First-principles data

* SrIrSn5 (No. 123): r2SCAN volume per atom 25 Å³/atom
* Zr3Ir2Cu (No. 65): r2SCAN volume per atom 18 Å³/atom
* Ti2Zn3Rh3 (No. 166), m/n superlattice, m = 1, n = 1: PET-OMat-S (machine-learned potential) volume per atom 14 Å³/atom
* DyFeO3 (Pnma): r2SCAN+U volume per atom 11 Å³/atom [measured: volume = 11.31 Å³/atom (293 K, diffraction)]
* LaFeNi4 (No. 187): r2SCAN volume per atom 14 Å³/atom
* MgGaS2Cl (No. 164), without spin polarization: r2SCAN+rVV10 volume per atom 21 Å³/atom
* K2CaCl4 (No. 12): PBEsol volume per atom 28 Å³/atom
* RuIr4Ni5 (No. 156): PBEsol volume per atom 12 Å³/atom
* NaLi2YSb2 (No. 164): r2SCAN volume per atom 23 Å³/atom
* Na2Li2PaSe4 (No. 12): r2SCAN volume per atom 25 Å³/atom
* TlSr2MnCl8 (No. 10): r2SCAN+U+rVV10 volume per atom 30 Å³/atom
* indium gallium zinc oxide (No. 160): r2SCAN volume per atom 12 Å³/atom
* AlSnO2 (P21/c): r2SCAN+rVV10 volume per atom 13 Å³/atom
* Ti2AuNiCu2In2 (No. 115): r2SCAN volume per atom 15 Å³/atom
* Ca3PbTi4O12 (R-3): r2SCAN volume per atom 13 Å³/atom
* C6H9BF3NO (P21/c): rVV10 volume per atom 9 Å³/atom [measured: volume = 9.22 Å³/atom (98 K, diffraction)]
* Ba2Au6ZnBi (No. 12): r2SCAN volume per atom 26 Å³/atom
* CoSeO3·H2O (No. 14): r2SCAN+U+rVV10 volume per atom 11 Å³/atom
* ScNbS4 (No. 13): PET-MAD-S 1.6 (machine-learned potential) volume per atom 20 Å³/atom
* TiPd2In (No. 123): r2SCAN volume per atom 17 Å³/atom
* Li5GeAs3 (C2/c): r2SCAN volume per atom 18 Å³/atom
* rock-salt vanadium mononitride: r2SCAN+D3 volume per atom 9 Å³/atom [measured: volume = 8.82 Å³/atom (293 K, diffraction)]
* Sr4Zn (I4/mmm): r2SCAN volume per atom 45 Å³/atom
* Mg2Hg2S3Te (R3m): r2SCAN volume per atom 27 Å³/atom